| formula | symmetry | system | expt. | theory | calculated smallest direct gap [eV] |
|---|---|---|---|---|---|
| MgGaScSe2Te2 | C2 | - | - | HSE06 | 2.002 |
| Ba3ZnN2O | P4/mmm | - | - | MS-B86bl | 0.705 |
| Pb4AgAuO6 | Cmcm | at 20 GPa | - | GGA-PBEsol | 0.183 |
| TiO2 | C2/m | on the lattice of HfO2 | unstrained TiO2 (anatase, I41/amd): smallest direct gap 3.98 eV (experiment quoted from earlier work) | LDA (VWN) | 2.122 |
| NaBaHgBi | F-43m | - | - | HSE06 | 1.087 |
| YNiSb | F-43m | - | - | HSE06 | 1.532 |
| Rb2TlPO4 | I-42m | - | - | mBJ | 4.786 |
| C4H4Cl2 | P-1 | at 6 GPa | - | GW (G0W0@HSE06) | 4.347 |
| KCl3 | R-3m | - | - | evGW@r2SCAN | 7.417 |
| Ga2Al2P3Sb | R3m | - | - | GW (G0W0@HSE06) | 1.307 |
| Ca3STe2 | I4/mmm | using the Sr3STe2 cell parameters | - | GGA-PBEsol | 1.935 |
| GaAl2As3 | P31m | using the GaAl2P3 cell parameters | - | HSE06 | 2.411 |